Calculated properties

## NbSe4 in P4/mcc
r²SCAN results
plasma frequency: 2.87 eV
rms Fermi velocity: 5.50 ×10⁵ m/s
resistivity times mean free path: 33.6 ×10⁻¹⁶ Ω m²
lowest plasma frequency: 2.26 eV
highest plasma frequency: 3.80 eV
resistivity times mean free path along best axis: 17.6 ×10⁻¹⁶ Ω m²

## BaSr2Bi2 intermetallic in P-3m1
r²SCAN and r²SCAN+rVV10 results
static dielectric constant: 13.9

## Sc2AlNbO7 (scandium aluminum niobium oxide) in Cm, (010) surface, 13.3 Å thin film
vdW-DF3-opt1 results
surface electron affinity: 2.74 eV

## BaHgSe2 (barium mercury selenide) in Pmc21
r²SCAN+rVV10 results
volume: 31.0 Å³/atom
lab value: volume 30.76 Å³/atom (153 K, diffraction)

## Ni2VTeSe2 in P21/m
r²SCAN+rVV10 results
elastic constant (C11): 31.9 GPa
elastic constant (C12): 19.2 GPa
elastic constant (C13): 23.4 GPa
elastic constant (C22): 101 GPa
elastic constant (C23): 21.2 GPa
elastic constant (C33): 81.9 GPa

## CaLaGa3 intermetallic in Cmcm
r²SCAN results
formation energy: -0.71 eV/atom

## SrAg2ZnAl intermetallic in Imm2
r²SCAN results
colour CIELAB (L*): 90
colour CIELAB (a*): -2
colour CIELAB (b*): 4
colour CIELAB (C*): 5

## natisite-type lithium titanium silicate
r²SCAN results
nearest neighbours (Si–O): 1.63 Å
nearest neighbours (Ti–O): 1.71 Å
nearest neighbours (Li–O): 2.05 Å

## AgTe2F9 in P-1
r²SCAN + spin-orbit coupling results
valence spin splitting: 0.00 meV
valence spin splitting coefficient α: 0.00 eV Å
conduction spin splitting: 0.00 meV
conduction spin splitting coefficient α: 0.00 eV Å

## HfO2 (hafnium oxide) in Pbca
GGA-PBEsol results
formation energy: -3.63 eV/atom
lab value: HfO2 (phase not stated): formation enthalpy -271.5 kcal/mol, or -3.924 eV/atom (298 K)

## Pd0.25Ni0.75Te2 in P-3m1, randomly mixed alloy
r²SCAN+rVV10 results
mean nearest neighbour distances (Pd–Te): 2.69 Å
mean nearest neighbour distances (Ni–Te): 2.58 Å

## Na3La2TmTe6 (sodium lanthanum thulium telluride) in C2/m
r²SCAN+rVV10 results
electron mass (at 6° from the normal to the ab plane): 0.60 m_e
electron mass (across that direction): 0.49 m_e

## MoFe2GaN (molybdenum iron gallium nitride) in P4/mmm
r²SCAN + spin-orbit coupling results
magnetic anisotropy constant: 1.69 MJ/m³
magnetic anisotropy energy: 0.31 meV per magnetic atom
magnetic anisotropy field: 5.3 T
magnetic hardness parameter: 1.83
bound on the energy product: 126 kJ/m³
spin magnetisation: 0.80 T

## Ca2O2S2Sn in C2/m, n-type carriers
r²SCAN + spin-orbit coupling results
Seebeck coefficient at 300 K (doping 1e+18 per cm³): -634 μV/K
Seebeck coefficient at 300 K (doping 1e+19 per cm³): -436 μV/K
Seebeck coefficient at 300 K (doping 1e+20 per cm³): -243 μV/K
Seebeck coefficient at 300 K (doping 1e+21 per cm³): -74 μV/K

## LaAl4Si3 (lanthanum aluminum silicide) in P-1
r²SCAN results
formation energy: -0.20 eV/atom

## Sr7Au3 intermetallic in P63mc
r²SCAN results
permittivity at 633 nm (ε1): -9.3
permittivity at 633 nm (ε2): 9.8